Calculated properties

Calculations on GaAl3Sb2As2 (Pm) (-1% uniaxial strain along [010]) with DFT (r2SCAN) yield a lowest optical phonon frequency at Γ (imaginary shown as negative) of 55.18 1/cm.

With DFT (PBEsol), we obtain for 3R-CuRhO2 a lowest optical phonon frequency at Γ (imaginary shown as negative) of 136.9 1/cm, an isotropic average of the lattice thermal conductivity tensor at room temperature of 64.12 W/(m·K), a lattice thermal conductivity perpendicular to the c axis at room temperature of 66.27 W/(m·K), a κ_L along the c axis at room temperature of 59.83 W/(m·K) and a mean κ_lat of the monoisotopic crystal at room temperature of 65.64 W/(m·K).

Calculations on potassium bromate (R3m) with DFT (PBEsol) yield a lowest optical phonon frequency at Γ (imaginary shown as negative) of 98.63 1/cm.

Calculations on delafossite ScCuO2 (R-3m) with DFT (PBEsol) yield a lowest optical phonon frequency at Γ (imaginary shown as negative) of 134.7 1/cm, an isotropic average of the lattice thermal conductivity tensor at room temperature of 16.55 W/(m·K), a lattice thermal conductivity perpendicular to the c axis at room temperature of 16.16 W/(m·K), a κ_L along the c axis at room temperature of 17.32 W/(m·K) and a mean κ_lat of the monoisotopic crystal at room temperature of 16.79 W/(m·K).

With DFT (PBEsol), we obtain for carbon (Fd-3m) (+1.6% biaxial strain in the (001) plane) a lowest optical phonon frequency at Γ (imaginary shown as negative) of 1270 1/cm, an isotropic average of the lattice thermal conductivity tensor at room temperature of 2080 W/(m·K), a lattice thermal conductivity perpendicular to the c axis at room temperature of 2077 W/(m·K), a κ_L along the c axis at room temperature of 2085 W/(m·K) and a mean κ_lat of the monoisotopic crystal at room temperature of 2911 W/(m·K). Experiment gives unstrained C (Fd-3m) a thermal conductivity of 2200 W/(m K) (300 K). Experiment gives unstrained C (diamond, Fd-3m) a thermal conductivity of 19.5 W/(cm K) (polycrystal, 298 K, CVD, 0.5 mm thick, 30 um grains, steady-state heat flow).

With DFT (r2SCAN), we obtain for W7Ta (Pm-3) a lowest optical phonon frequency at Γ (imaginary shown as negative) of 99.06 1/cm, an electron-phonon coupling strength λ of 0.325 and an electronic MFP λ_e (T = 300 K) of 7.925 nm.

With DFT (PBEsol), we obtain for rock-salt ScN (Fm-3m) (+1.5% biaxial strain in the (001) plane) a lowest optical phonon frequency at Γ (imaginary shown as negative) of 252.6 1/cm.

With DFT (PBEsol), we obtain for GaB2P3 (I-4m2) a lowest optical phonon frequency at Γ (imaginary shown as negative) of 132.2 1/cm, an isotropic average of the lattice thermal conductivity tensor at room temperature of 80.41 W/(m·K), a lattice thermal conductivity perpendicular to the c axis at room temperature of 99.61 W/(m·K) and a mean κ_lat of the monoisotopic crystal at room temperature of 86.08 W/(m·K).

With DFT (PBEsol), we obtain for AgCuAl2 (Pmm2) a lowest optical phonon frequency at Γ (imaginary shown as negative) of 92.85 1/cm, an electron-phonon coupling strength λ of 0.295 and an electronic MFP λ_e (T = 300 K) of 17.03 nm.

Calculations on half-Heusler TiNiGe with DFT (PBEsol) yield a lowest optical phonon frequency at Γ (imaginary shown as negative) of 245.9 1/cm, a mean electronic dielectric constant ε_∞ of 21.69, an isotropic average of the lattice thermal conductivity tensor at room temperature of 24.60 W/(m·K), a mean κ_lat of the monoisotopic crystal at room temperature of 27.58 W/(m·K), a directionally averaged long-wavelength refractive index of 4.657 and an optical birefringence (extraordinary minus ordinary) of 0.000.

With DFT (PBEsol), we obtain for CaSn2Sb2 (P-3m1) a lowest optical phonon frequency at Γ (imaginary shown as negative) of 33.84 1/cm.

Calculations on c-boron phosphide (-4.5% biaxial strain in the (111) plane) with DFT (PBEsol) yield a lowest optical phonon frequency at Γ (imaginary shown as negative) of 849.5 1/cm, an isotropic average of the lattice thermal conductivity tensor at room temperature of 726.6 W/(m·K), a lattice thermal conductivity perpendicular to the c axis at room temperature of 759.4 W/(m·K), a κ_L along the c axis at room temperature of 661.1 W/(m·K) and a mean κ_lat of the monoisotopic crystal at room temperature of 867.6 W/(m·K). In the lab, unstrained BP (F-43m) shows a thermal conductivity of 490 W/(m K). In the lab, unstrained BP (cubic, F-43m) shows a thermal conductivity of 500 W/(m K) (298 K).

Calculations on fluorite-type strontium chloride (Fm-3m) with DFT (PBEsol) yield a lowest optical phonon frequency at Γ (imaginary shown as negative) of 141.3 1/cm, an isotropic average of the lattice thermal conductivity tensor at room temperature of 2.791 W/(m·K) and a mean κ_lat of the monoisotopic crystal at room temperature of 2.813 W/(m·K). When SrCl2 (Fm-3m) is measured, the thermal conductivity is 2.2074 W/(m K) (ceramic, 299.01 K, hot pressed with 3 vol% TiO2, corrected for TiO2 and radiation, radial heat flow).

With MACE-MPA-0 (machine-learned potential), we obtain for titanium difluoride (Fm-3m) a lowest optical phonon frequency at Γ (imaginary shown as negative) of 215.3 1/cm.

Calculations on LaPd2Ge2 (I4/mmm) with DFT (PBEsol) yield a lowest optical phonon frequency at Γ (imaginary shown as negative) of 49.87 1/cm.

With PET-OMAD-S+D3(BJ) (machine-learned potential), we obtain for NaCaAs (P4/nmm) a lowest optical phonon frequency at Γ (imaginary shown as negative) of -42.35 1/cm.